Computed values

Crystal	Symmetry	System	Method	Remark	Result	experiment
Si3 V2 Zn1	P1	-	r2SCAN	-	ρ$_{calc}$ 5.41 g cm⁻³; energy relative to the most stable decomposition products 61 meV per atom; E$_{coh}$ 4.49 eV per atom; D(E$_F$) 0.46 per eV per atom	-
Cd1 Se4 Zn3	P$\bar{4}$3m	-	r2SCAN	-	orientationally averaged static dielectric constant ε(0) 9.8; mean polar phonon frequency 29 meV; mean energy of the phonon modes ⟨E$_{ph}$⟩ 18 meV	-
brannerite-type ZnV$_2$O$_6$	-	+3% biaxial strain parallel to (010)	r2SCAN0	-	theoretical band-gap energy 4.8 eV	unstrained ZnV2O6 (C2/m): band gap = 2.09 eV (powder, diffuse reflectance)
Ba2 Ca5 Sr4	C2/m	-	r2SCAN	-	resistivity–mean free path product along the worst axis 96.6 ×10⁻¹⁶ Ω m²	-
Ge1 In1 Te3	P2$_1$/m	-	r2SCAN+rVV10	-	density of states at the Fermi level with spin-orbit coupling 0.28 per eV per atom	-
Br1 Lu1 Mo1 O4	P$\bar{1}$	+1.6% uniaxial deformation along [001]	MGGAC	-	theoretical direct gap E$_g$,dir 3.012 eV	-
La4 N2 Se1 Te2	C2/m	free holes	r2SCAN + SOC	The undoped crystal's own electrons and holes change the coefficient by 10 μV/K or more up to 10¹⁸ per cm³ at 900 K, and the second set's often at heavier doping and lower temperature too. Those values hang on the gap, and on giving electrons and holes the same relaxation time. r2SCAN usually makes a gap too narrow. HSE06 gives these bands a gap of 1.21 eV	highest power factor normalised by the relaxation time at 300 K 6.0 ×10¹⁰ W/(m K² s); highest power factor normalised by the relaxation time at 600 K 16 ×10¹⁰ W/(m K² s); highest power factor normalised by the relaxation time at 900 K 26 ×10¹⁰ W/(m K² s)	-
Cr1 Nb1 Ni1	Amm2	-	r2SCAN	-	mean atoms-in-molecules (AIM) charge on Nb 0.78 e; mean atoms-in-molecules (AIM) charge on Cr 0.02 e; mean atoms-in-molecules (AIM) charge on Ni -0.80 e	-
P6/mmm YSi2(10-10) on Pnma CaZrO3(010)	-	-	r2SCAN+rVV10	-	shortest interatomic distance across the interface 1.76 Å; interface dipole (ID) 1.22 eV	-
CaCd2ZnTe4	R3m	-	HSE06	-	theoretical direct gap E$_g$,dir 1.619 eV	-
Cu2 Mn1 O8 P2	P1	-	r2SCAN+U	-	E$_f$ -2.0 eV per atom	-
Rh3IrGe4	Pm	193Ir Mössbauer spectrum	r2SCAN	-	δ$_{IS}$ (Ir, rel. to Ir metal) -0.64 mm/s	-
Cd4 S5 Zn1	R3m	$\mathrm{Ho_{Cd}}$, Wyckoff position 3a (0, 0, 0)	r2SCAN with HSE06 band edges	4f levels left out	trap level E$_t$ − E$_v$ (+/0) 2.17 eV; trap depth E$_c$ − E$_t$ (+/0) 0.03 eV	-
GaAs(110) with an In$_6$S$_7$(100) overlayer	-	-	r2SCAN+rVV10	-	work of separation 0.833 J/m^2; shortest interatomic distance across the interface 2.31 Å; interface dipole (ID) 0.391 eV	-
Ag1 Mg5	R32	-	r2SCAN	-	hyperbolic window width 0.00 eV; mean ε2 over 800–2500 nm (interband only, no Drude term) 52	-
As3 Ca4	Pbam	$\mathrm{H_{i}}$, growth conditions most conducive to defect formation	r2SCAN+rVV10 with HSE06 band edges	-	energy of formation for net charge +1 with the electron chemical potential at the VBM 0.47 eV; energy of formation for net charge -1 with the electron chemical potential at the VBM 1.96 eV; energy of formation for net charge -2 with the electron chemical potential at the VBM 3.18 eV	-